First-principles data

Crystal; Symmetry; System; measured; Functional; Remark; Result
Sr5Rh2Bi; I4/mcm; -; -; DFT-r2SCAN; -; "wavelength (dip in reflectance) 660 nm; reflectance (dip in reflectance) 39 %"
Ti4CN; P2/m; -; -; DFT-r2SCAN; -; "states at the Fermi level per eV per atom of its element (Ti 3d) 0.93; states at the Fermi level per eV per atom of its element (C 2p) 0.11; states at the Fermi level per eV per atom of its element (N 2p) 0.055"
BaPdZrSe3; P21/m; -; -; r2SCAN+rVV10; -; "plasma frequency 0.54 eV; rms Fermi velocity 2.21 ×10⁵ m/s; resistivity times mean free path 404 ×10⁻¹⁶ Ω m²; lowest plasma frequency 0.33 eV; highest plasma frequency 0.73 eV; resistivity times mean free path along best axis 226 ×10⁻¹⁶ Ω m²"
Ga2AlVO6; C2/c; T/K = 300; -; r2SCAN+U; -; "median free path (heat carriers) 160 nm; median speed (heat carriers) 4.0 km/s; median lifetime (heat carriers) 34 ps"
CdZn4S5; R3m; -; Cd0.2Zn0.8S (alloy): electronic permittivity 5.1 (infrared reflection); DFT-PBEsol; -; "lowest optical phonon at the zone centre (negative if imaginary) 37.90 cm⁻¹; mean electronic relative permittivity 6.198; long-wavelength refractive index (mean over directions) 2.490"
Rb4TeO5; P-1; -; -; DFT-r2SCAN; -; "electrons' distance to the next band at their edge 1.95 eV; holes' least distance to the next band, among the states near their edge 0.01 eV; hole mass in the lightest direction 3.54 mₑ; distance from the holes' edge to the other spin's 0.00 eV; holes' distance to the next band at their edge 0.18 eV"
CaMgIn; P4/nmm; at 2 GPa; -; LDA (VWN); -; density of states within about 0.2 eV of the Fermi level 0.448 states/eV per atom
BiMg2O4; Fd-3m; -; -; DFT-r2SCAN; -; volume 12.3 Å³/atom
C3H4CdIN3S; P21/c; -; -; r2SCAN+rVV10 shifted to the HSE06 gap; -; "onset of direct absorption at 1 per μm 4.77 eV; theoretical onset above band gap 0.10 eV; onset of direct absorption at 10 per μm 4.96 eV; direct absorption at 589 nm 0.00 per μm; efficiency of an ideal solar cell 0.5 μm thick by direct absorption 0.0 %"
PuVCl5; P21/m; -; -; r2SCAN+U+rVV10; -; "mean Bader charge (Pu) 2.03 e; mean Bader charge (V) 1.45 e; mean Bader charge (Cl) -0.69 e"
Y2Zn3Ga4Al; P-4m2; -; -; DFT-r2SCAN; -; "nearest neighbours (Zn–Ga) 2.38 Å; nearest neighbours (Ga–Al) 2.56 Å; nearest neighbours (Y–Zn) 3.13 Å"
MgPtIn; I4mm; (100)-oriented surface, 12.1 Å thin film; -; r2SCAN+SOC; -; density of states within about 0.2 eV of the Fermi level 0.283 states/eV per atom
bilayer with WSe2 on top of antimonene; -; -; -; r2SCAN+rVV10 with HSE06 band edges; -; electron barrier from the lower sheet into the upper -0.090 eV
Sr2CuTe2F2; P-4m2; -; -; DFT-r2SCAN; -; "interband ε2 (3 eV) 0.41; interband ε2 (5 eV) 9.0"
ThB6; Pm-3m; -; -; DFT-r2SCAN; -; states at Fermi level with spin-orbit coupling 0.20 per eV per atom
ThRhAl; P-62m; -; -; DFT-r2SCAN; -; "shear modulus 44 GPa; Young's modulus 119 GPa"
Ca2YAg2Al7; R-3m; -; -; DFT-r2SCAN; -; states at the Fermi level 0.36 per eV per atom
SrV3O7; Pmmn; Cl substituting for O (2-fold site), 3.57% Cl; -; LDA+U; -; "net spin moment of the cell 13 μB; largest spin moment on one atom 1.873 μB"
In; Cmce; -; In (I4/mmm): quadrupole coupling 45.24 MHz (for In, for ¹¹⁵In, at 4.2 K, by nuclear quadrupole resonance, on a polycrystal); DFT-r2SCAN; -; "field gradient Vzz (In) -6.74 ×10²¹ V/m²; field gradient's asymmetry (In) 0.13; quadrupole coupling size (In) 126 MHz; highest NQR line (In) 20.9 MHz"
BaCaZn; P4/nmm; -; -; r2SCAN+rVV10; -; "quadrupole coupling size (Ca) 0.966 MHz; highest NQR line (Ca) 0.207 MHz"
Na3Li2TcO6; C2/m; -; -; DFT-r2SCAN; -; "hole mass (along a) 2.8 m_e; hole mass (along b) 3.2 m_e"
tungsten carbide-structured MoC(10−11) covered by Sb(0001); -; -; -; r2SCAN+rVV10; -; "work of separation 1.40 J/m²; work of adhesion (at most twice the metal's surface energy) 0.60 J/m²; contact angle 0 degrees; spacing 2.60 Å"
Ca3AsCl3; Pm-3m; interstitial Ca, in the growth that favours it most; -; r2SCAN+rVV10 with HSE06 band edges; further charges may be stable; formation energy with Fermi level in mid gap -0.74 eV
TiVBi; I4/mmm; -; -; r2SCAN+rVV10; elastically unstable; density 7.87 g/cm³
ZrTaGa; Fmmm; -; -; DFT-r2SCAN; -; "electrons per atom (filled shells, Zr 4d) 3.1; band centre from the Fermi level (filled shells, Zr 4d) -1.55 eV; electrons per atom (filled shells, Ta 5d) 3.9; band centre from the Fermi level (filled shells, Ta 5d) -1.48 eV; electrons per atom (filled shells, Ga 4s) 1.0; band centre from the Fermi level (filled shells, Ga 4s) -6.80 eV"
Mn3Ru; Cmcm; (010)-oriented surface; -; DFT-r2SCAN; -; work function 4.36 eV
Zr2N; I41/amd; -; -; DFT-r2SCAN; -; "shear modulus 92.2 GPa; Young's modulus 234 GPa; Poisson ratio 0.27; density 6.62 g/cm³; hydrostatic bulk modulus 168 GPa; universal anisotropy index 0.16"
Ta2V3W; R-3m; biaxial ε∥ = +1%, (11-20) plane; -; DFT-HSE06; -; theoretical band gap 0.00 eV
In3Bi; I4/mmm; -; -; r2SCAN+rVV10; -; "reflectance (450 nm) 81 %; reflectance (550 nm) 78 %; reflectance (633 nm) 81 %; reflectance (650 nm) 82 %"
Ba3Ti2TaO9; P-3m1; -; -; r2SCAN+U; -; "states at the Fermi level per eV per atom of its element (Ba 5d) 0.015; states at the Fermi level per eV per atom of its element (Ti 3d) 0.85; states at the Fermi level per eV per atom of its element (Ta 5d) 0.15; states at the Fermi level per eV per atom of its element (O 2p) 0.021"
Nb4Pt5Ge5; I-4; -; -; r2SCAN + spin-orbit coupling; -; "valence spin splitting 4 meV; conduction spin splitting 4 meV; conduction spin splitting coefficient α 0.11 eV Å"
Ni3Tl2S2; R-3m; (01-12)-oriented surface, terminated by NiTl2 over S and, on the other side, terminated by S over 2 Ni; -; DFT-r2SCAN; -; "mean surface energy 0.74 J/m²; mean tensile surface stress averaged over directions 0.8 N/m"